Computed values

compound; space group; case; functional; V/N [Å³/atom]; expt.
C8H8Br2; P21/c, no. 14; -; r2SCAN+rVV10; 11.1; volume 12.01 Å³/atom (297 K, diffraction)
Nb6PdSn; Cmmm; -; r2SCAN meta-GGA; 17.9; -
YSc2RhPd2Sn3; Amm2; -; r2SCAN meta-GGA; 19.9; -
Cu2Hg3BeAl2Te8; P-4, no. 81; -; r2SCAN+rVV10; 29.0; -
Mg2ZnN2; I4/mmm, no. 139; -; DFT-LDA; 11.6; -
Mn2Si3O8; P2221, no. 17; -; r2SCAN meta-GGA; 13.8; -
Ti4HfSiN2; P-6m2, no. 187; -; GGA-PBEsol; 13.2; -
Sn0.619Si0.381O2; P42/mnm, no. 136; random-alloy phase; r2SCAN meta-GGA; 10.4; -
TiNiCuZn; F-43m, no. 216; -; PET-OMat-S (machine-learned potential); 13.0; -
CaLuS2; P63/mmc, no. 194; -; mBEEF; 21.3; -
lead zirconate; R-3c, no. 167; -; r2SCAN meta-GGA; 14.2; PbZrO3 (Pbam): volume 14.27 Å³/atom (100 K, diffraction)
BaAuIn2Si; I4mm, no. 107; -; r2SCAN meta-GGA; 25.2; -
WRe3Ir2Al4; P4mm, no. 99; -; r2SCAN meta-GGA; 14.1; -
HfTi4MoSi4; P4/m, no. 83; -; BEEF-vdW; 15.4; -
PdS6Br2; P-1, no. 2; under uniaxial strain of +0.5% in the [001] direction; rev-vdW-DF2; 23.4; -
W3RuIr2; P4/mmm, no. 123; -; r2SCAN meta-GGA; 14.8; -
WSi; Amm2, no. 38; -; r2SCAN meta-GGA; 14.8; -
CsLi2N; P1; -; GGA-PBEsol; 20.4; -
NaIr(SO4)2; C2/m, no. 12; -; r2SCAN+rVV10; 11.9; -
Hf3ZnN; Pm-3m, no. 221; -; GGA-PBEsol; 16.4; -
K5MnZrNbO5F6; P-421m, no. 113; -; r2SCAN+U+rVV10; 15.2; -
Pa2Os2In; P4/mbm, no. 127; -; r2SCAN meta-GGA; 21.0; -
ordered CsCl0.2I0.8; Immm, no. 71; -; MACE-MPA-0 (machine-learned potential); 55.9; -
KCuNiF6; P2/m, no. 10; -; r2SCAN+U; 12.9; -